Computed values

Crystal  Symmetry  Theory  Orientation-averaged shear modulus G [GPa]  Aggregate Young's modulus [GPa]  Polycrystalline Poisson's ratio ν  Single-crystal elastic constant C11 [GPa]  Single-crystal elastic constant C12 [GPa]  Single-crystal elastic constant C13 [GPa]  lab value
rock salt EuTe  -  BEEF-vdW  21.7  52.0  0.199  76.6  4.9  4.9  C11 93.6 GPa (single crystal, 77.6 K, ultrasonic velocities), C12 6.7 GPa (77.6 K)
YB6  Pm-3m  HSE06+D3  86.3  225  0.301  509  27.8  27.8  Young's modulus 383 GPa
LaRu4Sb12  Im-3  optB88-vdW  48.9  125  0.277  186  46.6  46.6  C11 167.6 GPa (single crystal, 77 K, ultrasound)
hexagonal ReB2  -  r²SCAN+D4  296  697  0.177  684  163  127  shear modulus 273 GPa (hexagonal ReB2 type, 295 K, resonant ultrasound spectroscopy), Young's modulus 642 GPa (polycrystal, 300 K, resonant ultrasound spectroscopy), Poisson's ratio 0.163 (polycrystal, 300 K, resonant ultrasound spectroscopy), C11 674 GPa (hexagonal ReB2 type, 295 K, resonant ultrasound spectroscopy), C12 192 GPa (hexagonal ReB2 type, 295 K, resonant ultrasound spectroscopy), C13 185 GPa (295 K, resonant ultrasound spectroscopy)
α-Cr2O3  -  r²SCAN+D3  119  305  0.286  370  155  183  shear modulus 129 GPa, Young's modulus 276 GPa (probably elevated), Poisson's ratio 0.266 (isotropic average of measured elastic constants), C11 374 GPa (single crystal), C12 148 GPa (eskolaite, 298 K), C13 175 GPa (eskolaite, 298 K)
wolframite-type MnWO4  -  LDA  71.2  184  0.294  206  102  111  -
bromargyrite (AgBr)  -  HSE06  9.27  25.7  0.387  52.5  30.8  30.8  shear modulus 8.8 GPa, Young's modulus 25.3 GPa, Poisson's ratio 0.399 (rock salt, single crystal, 300 K, Hill average of measured single-crystal constants, ultrasonic pulse), C11 56.3 GPa (cubic, single crystal, 298 K), C12 33 GPa (single crystal, 293 K, ultrasonic)
GdPdBi  F-43m  LAK  34.4  88.7  0.288  112  49.0  49.0  Young's modulus 102 GPa (half-Heusler, polycrystal, spark plasma sintered, PEM)
CuCrO2  R-3m  HSE06  61.1  164  0.341  252  79.0  125  C11 242 GPa (experimental value quoted from Aktas et al.)
spinel-type K2Zn(CN)4  -  revTPSS  4.69  12.8  0.361  23.1  11.3  11.3  -
dreyerite (BiVO4)  -  vdW-DF2  33.1  89.8  0.355  176  35.2  75.9  -
CsCl-type CsBr  Pm-3m  LDA  12.2  30.7  0.258  36.8  13.4  13.4  shear modulus 8.8 GPa, Young's modulus 22.39 GPa (CsCl structure, polycrystal, 298 K, Voigt-Reuss-Hill average of single-crystal constants, from single-crystal elastic constants), Poisson's ratio 0.266 (polycrystal, 293 K, Hill average computed from single-crystal elastic constants), C11 30 GPa (300 K), C12 8.07 GPa (CsCl type, single crystal, 298 K)
AlTi4N3 MAX phase  -  LDA  168  403  0.201  455  118  120  shear modulus 127 GPa (polycrystal, under 1 vol% TiN), Young's modulus 310 GPa (polycrystal, under 1 vol% TiN), Poisson's ratio 0.22 (polycrystal, 295 K, ultrasonic pulse-echo)
NaCrSi2O6  C2/c  LDA  73.9  186  0.261  235  99.0  67.3  -
CeCoIn5  P4/mmm  AM05  46.2  116  0.254  140  44.2  49.3  -
WB4  P63/mmc  r2SCAN  230  552  0.199  581  118  101  -